Simulation summary

1. SrNi₂P₂ (I4/mmm): r2SCAN meta-GGA one-dimensional r.m.s. amplitude of vibration of strontium atoms at 0 K 0.043 Å, one-dimensional r.m.s. amplitude of vibration of nickel atoms at 0 K 0.047 Å, one-dimensional r.m.s. amplitude of vibration of phosphorus atoms at 0 K 0.051 Å
2. FeAu₃O₆ (C2/m), at a temperature of 600 K: r2SCAN+U κL ∥ a (within one 100 nm grain) 5.6 W/(m·K), single-grain lattice thermal conductivity κl (b axis, 100 nm grain) 6.8 W/(m·K), c-axis κph within one 100 nm crystallite 4.8 W/(m·K)
3. amorphous Ta1O2.14N0.24 on InAlAs2: r2SCAN with hybrid band edges (remark: a learned potential made the glass; this method failed its lab check) electron barrier height 0.76 eV, hole barrier height 2.661 eV
4. RbBiCr₂O₈ (Pnna): r2SCAN shifted to the HSE06 gap long-wavelength refractive index 2.14, electronic dielectric constant 4.58, optical constant n at 589 nm 2.25, static electronic birefringence 0.140, 589 nm birefringence 0.202, Abbe's number 13
5. NbVC2 (R-3m): r2SCAN meta-GGA unscreened plasma energy of the conduction electrons 4.79 eV, absorptance averaged over the solar spectrum in the opaque limit 42 %, T_lum (film thickness 10 nm) 28 %, mean ε2 over 800–2500 nm (interband only, no Drude term) 39
6. Nb₂AgCo₃ (R3̄m): r2SCAN meta-GGA formation energy 0.33 eV/atom
7. ZrPSe (Immm): r2SCAN meta-GGA zirconium 4d density of states at the Fermi energy per eV per zirconium atom 0.18, phosphorus 3p density of states at the Fermi energy per eV per phosphorus atom 0.12, selenium 4p density of states at the Fermi energy per eV per selenium atom 0.058
8. Pb3SnS3Se (R3m): TASK (remark: doubtful) conduction-band effective mass 0.20 m0
9. CaZn₂As₂ (P3̄m1): PBEsol, with HSE06's band energies acoustic phonon contribution to electron resistivity (to the nearest 5%) 15 %, τm (electrons) 29 fs, electron mobility μe along the most favorable axis, from full electron–phonon matrix elements 280 cm²/(V s), magnitude of the thermoelectric power α for electron doping of 10¹⁸ cm⁻³ within that model 440 uV/K, electron density-of-states effective mass (HSE06) 0.68 m0, μn in the basal plane of a hexagonal, trigonal or tetragonal structure 280 cm²/(V s)
10. Rh₄Cu₅ (I4/mmm), aluminum incorporated on the copper sublattice (AlCu) (next to 4 Cu and 8 Rh), 1 in every 15 substituted: HSE06 hybrid DFT average DOS within approximately ±0.4 eV of the Fermi level 0.632 states/eV per atom
11. NiPtF₆ (R3̄): r2SCAN+U phonon free energy at 50 K 58 meV atom⁻¹, phonon free energy at 100 K 56 meV atom⁻¹, phonon free energy at 200 K 45 meV atom⁻¹, phonon free energy at 298 K 27 meV atom⁻¹, phonon free energy at 600 K -69 meV atom⁻¹, phonon free energy at 1000 K -252 meV atom⁻¹
12. indium monoselenide (0001) [P6₃/mmc]/InSiTe₃(0001) [P3̄1m] stack: r2SCAN+rVV10 separation work 0.266 J/m², shortest interfacial contact distance 3.95 Å, dipole potential step across the interface 0.0850 eV
13. CaZrIr₂ (P4/mmm): MACE-MPA-0 (machine-learned potential) lowest optical phonon frequency at Γ (imaginary shown as negative) 76.57 cm⁻¹
14. Ac₂H₂TeSe (P3̄m1): r2SCAN meta-GGA VB1–VB2 splitting 0.00 eV
15. scheelite-type lutetium phosphate (0 0 1), 11.0 Å thick film: r2SCAN meta-GGA surface electron affinity 1.88 eV
16. Cr2NbVO8 (P2/m), on the lattice of Ti2NbVO8: AM05 magnetization M 0.50 μ_B/atom
17. SrCr₂Te₄ (Imma): r2SCAN+rVV10 bulk modulus K 43 GPa
18. scandium aluminate (ScAlO₃) (P2₁/m): r2SCAN meta-GGA shear modulus 77.8 GPa, Young's modulus (Y) 201 GPa, Poisson's ratio ν 0.29, calculated density 3.36 g cm⁻³, B 160 GPa, A^U 0.55 [lab value: ScAlO3 (Pnma): bulk modulus = 218 GPa (isothermal equation of state from diffraction to 5.2 GPa); ScAlO3 (perovskite, Pnma): shear modulus = 140 GPa (isotropic aggregate value), density = 4.28 g/cm³]
19. Ni₅B₃ (C2/m): r2SCAN meta-GGA calculated density 7.92 g cm⁻³, crystal binding energy relative to isolated atoms 5.50 eV/atom, density of states at the Fermi level 0.352 per eV per atom
20. Sc2Nb3Ge4 (Pnma), Sc 2p core level, reference: scandium, in space group 194: r2SCAN meta-GGA binding energy with respect to EF 398.66 eV, core-electron binding energy shift (ΔCEBE) 0.36 eV, core-level shift in the initial-state approximation 0.08 eV, final-state part of the XPS binding energy shift 0.28 eV
21. VMnPd₃ (C2/c): r2SCAN meta-GGA plasma frequency 2.36 eV, RMS Fermi velocity 2.38 ×10⁵ m/s, ρ0 × λ 23.7 ×10⁻¹⁶ Ω m², lowest free-carrier plasma energy 2.09 eV, ħω_p (max) 2.75 eV, ρ × λ (best axis) 19.8 ×10⁻¹⁶ Ω m²
22. La₂Pd₂O₇ (Fd3̄m): HSE06 hybrid DFT calculated minimum direct energy gap 2.53 eV, calculated energy gap including spin-orbit interaction 2.03 eV
23. CeCoIn₅ (P4/mmm): revTPSS second-order elastic constant C33 148 GPa, second-order elastic constant C44 46.5 GPa, second-order elastic constant C66 52.8 GPa
24. tantalum diboride (101̄2) [P6/mmm]/InGaSb₂(001) [P4̄m2] [zincblende (100)] stack: r2SCAN+rVV10 (remark: this method failed a lab check: work of separation) separation work 2.21 J/m²
25. LaNiSb₃ (Pbcm): r2SCAN meta-GGA volume-specific absorption cross-section σ_abs/V of a small sphere in H₂O (400–700 nm) 16 μm²/μm³, volume-specific absorption cross-section σ_abs/V of a small sphere in H₂O (700–1350 nm) 4.9 μm²/μm³
26. Ca3AuAl3 (C2/m): r2SCAN meta-GGA ⟨V_Bader⟩(Ca) 15.9 Å^3, ⟨V_Bader⟩(Au) 38.7 Å^3, ⟨V_Bader⟩(Al) 30.6 Å^3
27. LiZnInWN₄ (Pc): HSE06 hybrid DFT formation energy -0.33 eV/atom
28. LaScNpO6 (P-31c): r2SCAN+U volume per atom 15.0 Å^3/atom
29. Cs₂KCoF₆ (Immm): r2SCAN+U electron DOS effective mass 20 m0, electron effective density of states (Nc) at 300 K 2.3e+21 cm⁻³, separation between the lowest conduction band and the next one of the same spin 0.18 eV, density of states effective mass of holes 20 m0, effective DOS Nv (T = 300 K) 2.3e+21 cm⁻³, E(VB) − E(VB−1) in the spin channel of the valence-band maximum 0.08 eV
30. Ba₃Rh₄Zn₂ (C2/m): r2SCAN meta-GGA barium 5d density of states at the Fermi energy per eV per barium atom 0.15, rhodium 4d density of states at the Fermi energy per eV per rhodium atom 0.49, zinc 3d density of states at the Fermi energy per eV per zinc atom 0.006
31. BaMg2O3 (Cmc21): HSE06 hybrid DFT calculated minimum direct energy gap 5.14 eV, calculated energy gap including spin-orbit interaction 5.04 eV, calculated density 4.30 g cm⁻³, E_compound − E_competing phases 76 meV atom⁻¹
32. NaSmSiO4 (Pnma): r2SCAN shifted to the HSE06 gap (remark: 4f levels left out) direct absorption onset at α = 1 μm⁻¹ 6.48 eV, calculated blueshift of the absorption onset from the bandgap 0.67 eV, direct absorption onset at α = 10 μm⁻¹ 7.24 eV, direct contribution to the absorption coefficient at 589 nm 0.00 per μm, ideal solar cell efficiency for a 0.5 μm thick absorber with direct absorption only 0.0 %